DFT results

CaMg3Zn [P2_1/m] by r2SCAN => shear modulus 18.4 GPa, Young's modulus E 47.1 GPa, lateral contraction ratio ν 0.28, density 2.44 g/cm^3, B 34.9 GPa, elastic anisotropy (universal index) 6.0
La2PdAuZn4 [Amm2] by r2SCAN => ⟨V_Bader⟩(La) 22.0 Å³, ⟨V_Bader⟩(Pd) 22.5 Å³, ⟨V_Bader⟩(Au) 25.0 Å³, ⟨V_Bader⟩(Zn) 17.5 Å³
Li2CuO2 [C2/m], nitrogen substitutional on oxygen, 1 of 12 replaced by HSE06 => theoretical gap between the highest occupied and lowest unoccupied levels 1.014 eV, net spin magnetic moment per cell 5 μ_B, maximum spin magnetic moment on a single atom 0.709 μ_B
AlNiO3 [R3c] by r2SCAN => heat of formation -2.21 eV per atom
Li5ScCl8 [Cmmm] by r2SCAN + SOC => spin splitting of the valence band 0.00 meV, k-linear spin-splitting coefficient of the valence band 0.00 eV Å, conduction-band spin splitting Δc 0.00 meV, conduction band spin splitting parameter αc 0.00 eV Å
La6Rh2O [P2_1/c] by r2SCAN => Bader partial charge averaged over La sites 0.92 e, Bader partial charge averaged over Rh sites -2.03 e, Bader partial charge averaged over O sites -1.44 e
Th4OsCSb2 (10-10) surface [P-3m1] by r2SCAN => work function 3.93 eV
ordered Al3Mo0.5W0.5Co2 [I4/mmm], in the unit cell of Ti6MoWCo4 by PBEsol => minimum optical phonon frequency ω_min at the Γ point (imaginary modes negative) -109.8 cm^-1
Pb(OH)2 [Cm] by r2SCAN shifted to the HSE06 gap => energy at which direct absorption first reaches 1 per micrometre 3.75 eV, theoretical onset–gap separation (E_onset − E_gap) 0.39 eV, energy at which direct absorption first reaches 10 per micrometre 4.06 eV, direct contribution to the absorption coefficient at 589 nm 0.00 per μm, ideal solar cell efficiency for a 0.5 μm thick absorber with direct absorption only 0.3 %
Sc4AsP2Te [Cmmm] by MACE-MPA-0 (machine-learned potential) => minimum optical phonon frequency ω_min at the Γ point (imaginary modes negative) 92.18 cm^-1
In3PTe3 (010) surface [Pmn2_1] by r2SCAN+rVV10 => surface formation energy 0.50 J m-2
ordered Mg0.5Cd0.5S [R3m], -0.5% [0001] uniaxial strain by r2SCAN => minimum optical phonon frequency ω_min at the Γ point (imaginary modes negative) 61.29 cm^-1, Tr(κL)/3 at 300 K 13.11 W/(m K), phonon thermal conductivity perpendicular to the c-axis at 300 K 14.96 W/(m K), κph ∥ c at 300 K 9.432 W/(m K), direction-averaged lattice contribution to the thermal conductivity at 300 K with every element isotopically pure 13.66 W/(m K)
Hf9Mo4Si [P63/mmc], (10-11) surface, ending in Hf over 2 Mo by r2SCAN => work function 3.84 eV
Ca6BiO8 [Fm-3m] by r2SCAN => magnetic moment at the Bi site 0.05 μ_B
MgGa2Se2S2 [R-3m], holes by r2SCAN + SOC => peak relaxation-time-normalized power factor at 300 K 12 ×10¹⁰ W/(m K² s), peak relaxation-time-normalized power factor at 600 K 26 ×10¹⁰ W/(m K² s), peak relaxation-time-normalized power factor at 900 K 40 ×10¹⁰ W/(m K² s)
La2IrPd3Sn4 [P-4m2] by r2SCAN => ε1 at 633 nm -3.9, imaginary part of the dielectric function at 633 nm 13
amorphous O0.4545Hf0.1818Si0.1818N0.1818, tin substitutional on silicon, mean across sites by HSE06 (remark: this method missed its lab check in oxides; a learned potential made the glass; often inside a band) => ε_vert(-1→-2) − E_VBM 3.89 eV, vertical defect level below Ec, charge state -1 to -2 0.49 eV
La3MnAl3Si2 [P-62m] by r2SCAN => Bader partial charge averaged over La sites 1.28 e, Bader partial charge averaged over Mn sites -0.71 e, Bader partial charge averaged over Al sites 0.17 e, Bader partial charge averaged over Si sites -1.83 e
ScHf3Rh12 [P4/mmm] by r2SCAN => total DOS at the Fermi energy calculated with SOC 0.87 per eV per atom, SOC-corrected cohesive energy 6.06 eV per atom
Ba3Ti2S7 [Cmmm] by r2SCAN+rVV10 => principal component of the electric field gradient at the titanium site 2.09 ×10²¹ V/m², electric field gradient asymmetry η at the titanium nucleus 0.30, absolute value of the nuclear quadrupole coupling constant of titanium 12.5 MHz, highest NQR transition frequency for Ti 2.66 MHz
amorphous Ge49Se38Sn13 by r2SCAN+rVV10 (remark: a learned potential made the glass) => density 5.192 g/cm^3, elastic modulus 42.086 GPa, mean coordination number ⟨r⟩ 3.280, mean bond length 2.563 Å, formation energy per atom -0.100 eV per atom
full-Heusler MnPd2Sn by PBEsol => average volume per atom 15.8 Å³ per atom [lab value: volume 16.25 Å³/atom (diffraction)]
Ba2BiTe [Cmcm] by r2SCAN+rVV10 => first-neighbor distance r(Ba–Te) 3.44 Å, nearest-neighbour Bi–Bi distance 3.54 Å
D019 Ni3Sn by AM05 (remark: doubtful: it includes the strain energy of another functional's geometry) => heat of formation -0.19 eV per atom [lab value: formation enthalpy -99.6 kJ/mol (LT, 298 K, nominal composition Ni0.74Sn0.26, tin solution calorimetry)]
LaPdPt2Ga2 [P-3m1] by r2SCAN => principal component of the electric field gradient at the lanthanum site -10.3 ×10²¹ V/m², electric field gradient asymmetry η at the lanthanum nucleus 0.00, absolute value of the nuclear quadrupole coupling constant of lanthanum 51.3 MHz, highest NQR transition frequency for La 11.0 MHz, principal component of the electric field gradient at the palladium site 1.12 ×10²¹ V/m², electric field gradient asymmetry η at the palladium nucleus 0.00
CaGa2S4 [Fddd], gallium antisite on the sulfur site, Wyck. 32h, x/a = 0.0, y/b = 0.34, z/c = 0.5, allowed chemical potentials that minimize the defect's E_f by r2SCAN with HSE06 band edges (remark: further charges may be stable) => formation energy for EF in the middle of the band gap 2.81 eV
GaPON2 [Cc], temperature: 300 by r2SCAN => largest principal value of the r2SCAN BTE lattice thermal conductivity tensor at 300 K 30.35 W/(m K), isotropic average of the lattice thermal conductivity tensor at 300 K without isotopic disorder (phonon Boltzmann equation, r2SCAN meta-GGA) 25.07 W/(m K), fractional four-phonon contribution to the inverse lifetime of heat-carrying phonons at 300 K from Boltzmann transport theory at the r2SCAN level 8.2 %, phonon mean free path at which the normalized cumulative κL reaches 0.5 (BTE with r2SCAN, T = 300 K) 213.5 nm, lattice contribution to the thermal conductivity along a at 300 K (Boltzmann transport, r2SCAN functional) 19.39 W/(m K), lattice thermal conductivity along the b axis at 300 K (BTE, r2SCAN) 25.00 W/(m K)
Ba2ZnSi2O7 [C2/c], aluminum substitutional on silicon, in the growth regime where the defect forms most readily by r2SCAN with HSE06 band edges (remark: further charges may be stable) => formation energy for EF in the middle of the band gap 0.32 eV
NiGa2Se4 [P-42m] by r2SCAN => heat of formation -0.54 eV per atom
YScCu2Sn2 [P3m1] by r2SCAN => first-neighbor distance r(Cu–Sn) 2.65 Å, first-neighbor distance r(Sc–Cu) 2.81 Å, first-neighbor distance r(Y–Cu) 2.88 Å
FeAsO4 [P-1] by HSE06 => max abs(m) in Fe atomic spheres 3.93 μ_B, max abs(m) in O atomic spheres 0.12 μ_B [lab value: FeAsO4 (P21/c): ordered moment 4.01 μB (for Fe, 4.2 K, time-of-flight neutron powder diffraction)]
Ta3VFe2 [P4/mmm] by r2SCAN => net magnetization 0.00 μB/atom